When orthorhombic GaIrY (Pnma, No. 62) is calculated with r²SCAN, the mean Bader charge (Y) is 1.71 e, the mean Bader charge (Ir) is -1.84 e and the mean Bader charge (Ga) is 0.13 e.
We ran r²SCAN on the (110) facet of cubic Sc$_3$GeC (Pm$\bar{3}$m, No. 221) and found that its work function is 2.51 eV.
When half-Heusler SnPdTi is calculated with r²SCAN, the density is 7.70 g/cm³, the energy above competing phases is -105 meV/atom and the cohesive energy is 4.63 eV/atom.
When trigonal AgYPbF$_6$ (P$\bar{3}$1c, No. 163) is calculated with r2SCAN shifted to the HSE06 gap + SOC, the refractive index at long wavelengths is 1.59, the electronic permittivity is 2.54, the refractive index at 589 nm is 1.61, the birefringence at long wavelengths is 0.018, the birefringence at 589 nm is 0.017 and the Abbe number is 45.
We ran r2SCAN+U on Pb2V3O9 (P1) and found that its formation energy is -2.18 eV/atom.
We ran r²SCAN on orthorhombic YTaO$_8$Te$_2$ (Cmce, No. 64) and found that its energy above hull is 0.0 meV/atom, its cohesive energy is 5.61 eV/atom, its density is 6.52 g/cm³ and its formation energy with spin-orbit coupling is -2.324 eV/atom.
We ran r2SCAN+rVV10 shifted to the HSE06 gap on trigonal HfCaCl$_6$ (P$\bar{3}$1c, No. 163) and found that its onset of direct absorption at 1 per μm is 5.67 eV, its computed onset above band gap is 0.13 eV, its onset of direct absorption at 10 per μm is 5.75 eV, its direct absorption at 589 nm is 0.00 per μm and its efficiency of an ideal solar cell 0.5 μm thick by direct absorption is 0.0 %.
When amorphous Ge46Se49Te5 is calculated with r2SCAN+rVV10 (remark: a learned potential made the glass), the density is 4.78 g/cm³.
When orthorhombic Sr$_2$Si$_2$O$_5$(OH)$_2$·H$_2$O (Fdd2, No. 43) (calculated at 300 K) is calculated with r²SCAN, the lattice thermal conductivity is 1.7 W/(m K), the isotopically pure lattice thermal conductivity is 1.7 W/(m K), the lattice thermal conductivity in 100 nm grains is 1.5 W/(m K), the lattice thermal diffusivity is 0.82 mm²/s and the isochoric heat capacity is 2.09 MJ/(m³ K).
Experiment gives TaYN2O (alloy, Pnma) a band gap of 2.1 eV (diffuse reflectance). We ran HSE06 on orthorhombic TaYN$_2$O (Pmc2$_1$, No. 26) and found that its computed smallest direct gap is 3.047 eV and its hole mass (harmonic mean over directions) is 0.686 m_e.
When tetragonal ZrSiTe (P4/nmm, No. 129) is calculated with r2SCAN+rVV10, the nearest neighbours (Si–Si) is 2.60 Å, the nearest neighbours (Zr–Si) is 2.82 Å and the nearest neighbours (Zr–Te) is 2.93 Å.
When non-crystalline Si$_{0.6}$Al$_{0.34}$Y$_{0.06}$O$_x$N$_y$ (N/(N+O) = 0.33) is calculated with HSE06 (remark: a learned potential made the glass), the computed gap with tail states is 4.661 eV.